First-principles data

| Compound | Space group | Case | Functional | Remark | Result | experiment |
|---|---|---|---|---|---|---|
| N4NbTi3 | Pm-3m | - | PET-OMat-S (machine-learned potential) | - | shear modulus (Hill average) 146.9 GPa; Young's modulus (Hill average) 372.9 GPa; elastic constant C11 535.6 GPa; elastic constant C12 136.5 GPa; elastic constant C44 119.5 GPa; Poisson's ratio (Hill average) 0.269 | - |
| Ba2H5Ir | P4/nmm | - | hybrid DFT (HSE06) | - | computed band gap 0.79 eV | - |
| low cristobalite (silica) | - | - | revPBE | doubtful: it includes the strain energy of another functional's geometry | formation energy -2.66 eV per atom | formation enthalpy = -907.6 kJ/mol (α-cristobalite, 298.15 K) |
| K2WO4 | P-3m1 | - | DFT (r2SCAN) | - | volume 19.0 Å³ per atom | K2WO4 (C2/m): volume = 18.36 Å³/atom (diffraction) |
| NbS8W3 | Pmm2 | - | PBE+D3(BJ) | - | lattice constant a 3.193 Å; lattice constant b 11.98 Å; lattice constant c 5.536 Å; density 7.063 g/cm³; mean distance to the nearest neighbour 2.413 Å | - |
| AlBAs2 | P-4m2 | +1% biaxial strain in the (001) plane | GW (G₀W₀@PBE) | - | computed band gap 1.26 eV | - |
| Pt4Cu3In | Im-3m | - | DFT (r2SCAN) | - | formation energy -0.24 eV per atom | - |
| Tl2Cu2GeS4 | Ibam | (001) surface | r2SCAN+rVV10 | - | surface semilocal ionisation energy 3.86 eV; surface semilocal electron affinity 3.11 eV | - |
| zircon thorium germanate | - | - | hybrid DFT (HSE06) | - | formation energy -2.90 eV per atom | - |
| BHgO2 | P-1 | - | hybrid DFT (HSE06) | - | computed least direct gap 3.54 eV | - |
| MgZnO2 | P-6m2 | -1% biaxial strain in the (0001) plane | PBEsol+D3(BJ) | - | computed band gap 1.09 eV | Mg0.5Zn0.5O (alloy): band gap = 4.5 eV (film, metastable solid solution) |
| N3NbTa2 | P-6m2 | - | DFT (LDA) | - | volume 10.4 Å³ per atom | - |
| BrF8N | Cmc21 | - | r2SCAN+D4 | - | magnetic moment 0.00 μB per atom | - |
| B1 scandium arsenide | - | biaxially strained by +1.2% in the (001) plane | DFT-PBEsol | - | phonon-limited resistivity at 300 K 15.4 μΩ cm | unstrained ScAs (Fm-3m): resistivity = 219 μΩ cm (powder, 300 K, four-lead) |
| Co2O6Te | C2/m | - | r2SCAN+U+rVV10 | - | volume 10.4 Å³ per atom | - |
| PdPt3 | Pm-3m | - | PET-OMAD-S (machine-learned potential) | - | bulk modulus 254 GPa | - |
| Zr3PdPt2Sn3 | P3m1 | - | DFT (r2SCAN) | - | magnetic moment 0.00 μB per atom | - |
| Be2Ir2Lu | I4/mmm | - | DFT (r2SCAN) | - | density 13.22 g/cm³; cohesive energy 5.98 eV/atom; states at Fermi level 0.24 per eV per atom | - |
| Ba2OsH6 | Fm-3m | - | DFT (LDA) | - | depth of absorption at 30.4 nm by TDDFT 43.1 nm; depth of absorption at 58.4 nm by TDDFT 8.0 nm; reflectance at 30.4 nm by TDDFT 0.63 %; reflectance at 58.4 nm by TDDFT 8.8 %; depth of absorption at 30.4 nm over that at 58.4 nm 5.4 | - |
| BiGa4AsTe4 | P3m1 | temperature: 300 | Boltzmann equation in PET-MAD (on a structure that the potential relaxed and DFT didn't) | - | free path beyond which half of the heat is carried at 300 K by the Boltzmann equation in a learned potential 121.8 nm | - |
| MoTe2 | - | sheet, two layers, parallel, Te over Te | CHGNet 0.3.0+D3(BJ) (machine-learned potential) | - | binding energy of the two layers 0.466 J/m² | - |
| antifluorite Be2B | Fm-3m | - | PET-OMAD-S (machine-learned potential) | - | shear modulus (Hill average) 134.7 GPa; Young's modulus (Hill average) 304.7 GPa; elastic constant C11 274.4 GPa; elastic constant C12 69.12 GPa; elastic constant C44 161.6 GPa; Poisson's ratio (Hill average) 0.131 | shear modulus = 123 GPa (ceramic, ultrasonic velocity) |
| NbS2 | - | sheet | rev-vdW-DF2 | - | density of states within about 0.2 eV of the Fermi level 0.923 states/eV per atom | - |
| trigonal potassium hexafluorogermanate | - | - | hybrid DFT (HSE06) | - | computed band gap 8.74 eV | - |
| defect chalcopyrite zinc indium selenide | - | - | DFT (LDA) | - | formation energy -0.56 eV per atom | - |
| BInN2 | P-4m2 | biaxially strained by +0.5% in the (001) plane | AM05 | - | computed band gap 0.87 eV | - |
| HfVNbN3 | I4mm | - | MACE-MPA-0 (machine-learned potential) | not the ground state | volume 10.7 Å³ per atom | - |
| rock-salt tantalum carbide | Fm-3m | +2.4% [001] uniaxial strain | DFT-PBEsol | - | phonon-limited resistivity at 300 K 17.3 μΩ cm | unstrained TaC (cubic (A1), Fm-3m): resistivity = 25 μΩ cm |
| calcium hexaboride | Pm-3m | - | DFT (r2SCAN) | - | formation energy -0.48 eV per atom | formation enthalpy = -28.6 kcal/mol (298 K) |
| CHfSiV | P4/mmm | - | PET-OMat-S (machine-learned potential) | - | lowest optical phonon at the zone centre (negative if imaginary) -225.6 cm⁻¹ | - |
| K4MgCr2F11 | P42/mmc | - | r2SCAN+U | - | density 3.07 g/cm³ | - |
| CaP3Pd3Sr2 | P-62m | - | DFT (r2SCAN) | - | formation energy -1.11 eV per atom | - |